PBEsol predicts that Al2ScN3 (space group No. 156) (+3% uniaxial strain along [0001]) has a mean transverse strain of -0.575 %.
r²SCAN gives AgScS2 (space group R-3m) an electronic permittivity of 8.04.
LDA gives AlAg (space group No. 164) a mean Fermi velocity of 8.525 10⁵ m/s.
HSE06, on the structure from r2SCAN+rVV10 gives α-cristobalite SiO2 an electronic permittivity in HSE06 of 2.24. When it is measured, the electronic permittivity is 2.2 (along c).
r2SCAN+rVV10 with independent particles and HSE06's gap, where absorption reaches 1 per μm gives Sn2CsCl5 (space group No. 140) (remark: by direct transitions alone, 0.10 eV above the indirect gap) a photon energy at which absorption reaches 1 per μm of 3.93 eV.
r2SCAN+rVV10 gives Sr2N (space group No. 166) a density of 3.57 g/cm³, an energy above competing phases of -92 meV/atom, a cohesive energy of 3.62 eV/atom and a states at Fermi level of 0.29 per eV per atom.
LDA gives an ultrathin sheet of 3R-GaSe (2 layers) a cleavage energy of 0.1 J/m².
r²SCAN predicts that Heusler AlRu2Ti (space group No. 225) (on the lattice of WRu2Al) has a resistivity at 300 K of 25 μΩ cm.
r2SCAN+rVV10 gives AuI2Cl (space group No. 11) an energy of formation of -0.1 eV per atom.
PBEsol+DMFT at 600 K predicts that epsilon-FeO2H (double counting: following, kelvin: 600) has a magnetic ions' share of the states at the poorer edge of the gap by DMFT, taken as 0 if there is no gap or a wide band sets it of 40 %.
r2SCAN with independent particles and HSE06's gap, at long wavelengths gives Rb6Te2O3F2 (space group No. 8) a long-wave birefringence by independent particles of 0.043 and a long-wave refractive index by independent particles of 1.78.
PBEsol predicts that WAlCN (space group No. 156) has a volume of 12 Å³ per atom.
r2SCAN, of the electrons alone, at long wavelengths predicts that Rb2HgF4 (space group I4/mmm) has a refractive index of 1.540 and a birefringence of 0.040.
r²SCAN gives Ag2CsSb2 (space group No. 139) a density of 6.74 g/cm³, a cohesive energy of 2.51 eV/atom and a states at Fermi level of 0.345 per eV per atom.
r²SCAN predicts that VTaBaO6 (space group No. 7) has a hydrostatic piezoelectric coefficient of 15.9 pC/N, a largest piezoelectric shear coefficient of 53.0 pC/N and a largest coupling of a shear thickness vibration of 21.1 %.
r2SCAN+U predicts that Fe2Co3F15 (space group No. 2) has a largest atomic moment of 4.05 μB, a magnetisation of 0.00 T and a lead of parallel spins over the best other order of -160 meV per magnetic atom.